Computed values

formula	symmetry	case	functional	remark	result	expt.
CsSrInBr₆	P312	-	DFT-r2SCAN	-	lowest optical phonon frequency at Γ (imaginary shown as negative) 11.22 cm^-1; mean electronic dielectric constant ε∞ 2.673; long-wavelength index of refraction (isotropic average) 1.635; refractive index difference ne − no -0.077	-
Ti₂Pd₉Al	P4/mmm	-	DFT-r2SCAN	-	plasma frequency 2.63 eV; Fermi velocity vF (rms) 3.28 ×10⁵ m/s; interconnect figure of merit ρλ 27.8 ×10⁻¹⁶ Ω m²; ωp,min 2.20 eV; max. plasma freq. 2.82 eV; figure of merit ρλ along the optimal transport axis 25.5 ×10⁻¹⁶ Ω m²	-
Pt₅Zn	C2/m	-	MACE-MPA-0 (machine-learned potential)	-	lowest optical phonon frequency at Γ (imaginary shown as negative) 63.32 cm^-1	-
SiO₂–CaO–La₂O₃ glass (67.4 mol% SiO₂, 22.1 mol% CaO, 10.5 mol% La₂O₃)	-	-	r2SCAN+rVV10	a learned potential made the glass	harmonic specific heat at 500 K 0.713 kJ/(kg K); harmonic specific heat at 600 K 0.750 kJ/(kg K)	-
Be₂GeSiAs₄	I4̄	-	DFT-r2SCAN	-	distance to the convex hull 0.0 meV per atom; E_coh 3.72 eV atom⁻¹; ρ_calc 4.49 g/cm^3	-
Bi2TeS2	R-3m	-	r2SCAN+rVV10 and r2SCAN	-	vibrational frequency with the highest IR intensity 166 cm^-1; infrared intensity IIR of the strongest IR-active phonon 2411 km/mol; ΣI_IR 4447 km/mol; highest LO frequency of the IR-active modes 246 cm^-1	-
YbMgSn	P-62m	electrons	r2SCAN+SOC	The undoped crystal's own electrons and holes change the coefficient by 10 μV/K or more up to 10²⁰ per cm³ at 300 K, up to 10²¹ at 600 K and up to 10²¹ at 900 K, and the second set's often at heavier doping and lower temperature too. Those values hang on the overlap, and on giving electrons and holes the same relaxation time. r2SCAN can close a real gap	600 K Seebeck coefficient when doped to 1e+18 carriers per cubic centimeter -114 μV/K; 600 K Seebeck coefficient when doped to 1e+19 carriers per cubic centimeter -114 μV/K; 600 K Seebeck coefficient when doped to 1e+20 carriers per cubic centimeter -112 μV/K; 600 K Seebeck coefficient when doped to 1e+21 carriers per cubic centimeter -96 μV/K	-
Ca₂Al₂Sn₂O₉	Pbcn	-	DFT-r2SCAN	-	electron band mass 0.41 m_e	-
Al3O3N	R-3m	-	DFT-r2SCAN	-	density of states effective mass for electrons 0.39 m_e; effective DOS Nc (T = 300 K) 6e+18 cm^-3; energy distance from the lowest conduction band to the next 1.42 eV; mh* 1.8 m_e; effective hole mass for density of states calculations 4.3 m_e; effective DOS Nv (T = 300 K) 2.2e+20 cm^-3	-
AgAlTe₂	I4̄2d	Hg at the Ag position, sublattice concentration 1/8	HISS	doubtful	computed widest DOS gap near the Fermi level EF 1.522 eV; net spin magnetisation per cell 0.500 Bohr magnetons; maximum site-projected spin moment 0.154 Bohr magnetons	undoped AgAlTe2 (I-42d): band gap = 2.27 eV (300 K, room-temperature measurement quoted from Tell et al.)
Zr₂Pd₂Ga₃	C2/m	-	DFT-r2SCAN	-	ε″ (interband, 0.5 eV) 49; ε″ (interband, 0.75 eV) 34; ε″ (interband, 1 eV) 38; ε″ (interband, 1.25 eV) 37; ε″ (interband, 1.5 eV) 26; ε″ (interband, 2 eV) 19	-
Sc₂TiN₃	I4/mmm	-	DFT-r2SCAN	-	shear modulus μ 184 GPa; E 437 GPa; Poisson's ratio 0.19; ρ_calc 4.67 g/cm^3; bulk modulus B 235 GPa; universal anisotropy index A^U 0.00	-
Gd₃BiO₇	P1̄	at T = 300 K	DFT-r2SCAN	-	median mean free path of heat-carrying phonons 60 nm; median group speed of heat-conducting phonon modes 2.8 km/s; median lifetime of heat-carrying phonons 16 ps	-
CsKCo₂Cl₈	P1̄	-	r2SCAN+U+rVV10	-	average volume per atom 29.6 Å3/atom	-
Fe₅CoGe₆	P2/m	-	DFT-r2SCAN	-	stiffness coefficient c46 0.3 GPa	-
BaSrNb₄O₁₂	P2/m	-	N12-SX	-	computed energy gap 4.33 eV	Sr0.5Ba0.5Nb2O6 (tetragonal tungsten bronze, P4bm): band gap = 3.26 eV (ceramic, spectroscopic ellipsometry)
perovskite RbCuF₃	I4/mcm	at T = 300 K	DFT-r2SCAN	-	median mean free path of heat-carrying phonons 5.9 nm; median group speed of heat-conducting phonon modes 2.3 km/s; median lifetime of heat-carrying phonons 2.8 ps	-
CaZrRh	P4/nmm	-	DFT-r2SCAN	-	stiffness coefficient c11 112 GPa; stiffness coefficient c12 58.0 GPa; stiffness coefficient c13 48.7 GPa; stiffness coefficient c33 70.1 GPa; stiffness coefficient c44 8.6 GPa; stiffness coefficient c66 37.2 GPa	-
Y₁₅CoO₁₆(O₂)₈	Cm	-	PBE0	-	ρ_calc 5.23 g/cm^3; signed distance to the hull of all other phases (positive above) 62 meV per atom	-
HfZr5Rh6	C2/m	-	DFT-r2SCAN	-	mean net atomic charge of Hf from Bader analysis 1.64 e; mean net atomic charge of Zr from Bader analysis 1.61 e; mean net atomic charge of Rh from Bader analysis -1.62 e	-
C₇H₆BrCl	Pna2₁	-	r2SCAN+rVV10	-	electron band mass 5.30 m_e	-
Sc2Zr3Zn2	R3m	-	DFT-r2SCAN	-	real part of the relative permittivity at 633 nm 2.5; imaginary permittivity ε″ at 633 nm 29	-
SrPdBr₆	R3̄	-	PET-MAD-S 1.6+D3(BJ) (machine-learned potential)	-	lowest optical phonon frequency at Γ (imaginary shown as negative) 56.18 cm^-1	-
CaAg₂Ge₂	I4/mmm	-	DFT-r2SCAN	-	ħω_max 33 meV	-